| Formula | Space group | Case | Functional | Remark | Result | measured |
|---|---|---|---|---|---|---|
| Ga2 Ni1 Se4 | #164 | - | r2SCAN+rVV10 | - | K/μ 1.71; v_l 3.63 km/s; S-wave velocity V_S 2.08 km/s; average speed of sound 2.31 km/s; Debye temperature 244 K; minimum lattice thermal conductivity 0.54 W/m·K | - |
| CsAuO | I4/mmm | - | HSE06 hybrid DFT | - | C33 41.73 GPa; C44 5.92 GPa; ν_H 0.329; longitudinal acoustic velocity (polycrystalline average) 2.295 km/s; S-wave velocity of the polycrystalline material 1.159 km/s; Debye temperature Θ_D from the average sound velocity 128.0 K | - |
| Am1 O7 Pa2 | #166 | - | r2SCAN meta-GGA | - | electron effective mass m_n* (density of states) 9.2 mₑ; effective density of states in the conduction band at 300 K 7e+20 per cm³; energy difference from the first conduction band to the next with the same spin 0.88 eV; effective mass of a hole (m*_h) 3.3 mₑ; hole density-of-states effective mass 4.7 mₑ; VB effective density of states at 300 K 2.6e+20 per cm³ | - |
| Al5 Cu4 Ni1 | #12 | - | r2SCAN meta-GGA | - | atomic volume 13 Å³/atom | - |
| Ni2In-type Rb2S | P63/mmc | - | r2SCAN+rVV10 | - | distance between the nearest rubidium and sulfur atoms 3.18 Å; minimum Rb–Rb interatomic distance 3.62 Å | - |
| B3 Ta1 Ti1 | #63 | - | r2SCAN meta-GGA | - | density of states at the Fermi energy including spin-orbit interaction 0.14 per eV per atom; atomization energy per atom with SOC 7.16 eV/atom | - |
| Ag4 Au1 Sn1 | #12 | - | r2SCAN meta-GGA | - | formation energy per atom 0.0 eV/atom | - |
| Ga3 Mg3 Rh2 | #63 | - | r2SCAN meta-GGA | - | N(E_F) 0.44 per eV per atom | - |
| Ca1 O12 Ru3 | #161 | - | r2SCAN meta-GGA | - | electric field gradient V_zz at Ca 1.29 ×10²¹ V/m²; asymmetry parameter of the electric field gradient at Ca 0.00; magnitude of e²qQ/h at the Ca site 1.27 MHz; Ca NQR frequency ν_NQR (highest line) 0.273 MHz; electric field gradient V_zz at Ru 8.14 ×10²¹ V/m²; asymmetry parameter of the electric field gradient at Ru 0.60 | - |
| Hf5 S8 | #12 | - | r2SCAN meta-GGA | metallic, and in good metals electrons carry most of the heat | K/μ 1.64; v_l 4.43 km/s; S-wave velocity V_S 2.57 km/s; average speed of sound 2.85 km/s; Debye temperature 308 K; minimum lattice thermal conductivity 0.70 W/m·K | - |
| zincblende gallium(III) nitride | - | - | GFN1-xTB (tight binding) | - | atomic volume 13 Å³/atom | GaN (P63mc): volume 11.52 Å³/atom (diffraction) |
| Ba1 P2 Se8 Sn1 | #147 | - | r2SCAN+rVV10 | - | bulk modulus B_0 34 GPa | - |
| In2 Pt1 Sc1 | #139 | - | HSE06 hybrid DFT | doubtful: it includes the strain energy of another functional's geometry | formation energy per atom -0.7 eV/atom | - |
| Pd4 Y3 | #148 | (10-11) slab, terminated by Y over Pd and Pd | r2SCAN meta-GGA | - | mean E_surf 1.40 J m⁻²; mean direction-averaged surface stress (tensile positive) 0.9 N/m | - |
| Ag1 Ru1 Zn2 | #225 | - | DFT (PBEsol) | - | lowest zone-center optical phonon frequency (negative if imaginary) 161.3 cm-1; λ_e-ph 0.096; electronic mean free path ℓ at 300 K 30.51 nm | - |
| Li2 P2 S6 | #12 | - | r2SCAN meta-GGA | - | most intense Raman peak 417 cm-1; area percentage of the strongest Raman peak 41; scattering efficiency per unit path length and solid angle of the strongest Raman peak 2500 ×10⁻⁹ per cm per sr; Raman scattering efficiency integrated over the whole spectrum 6200 ×10⁻⁹ per cm per sr; average electronic dielectric constant 4.66 | - |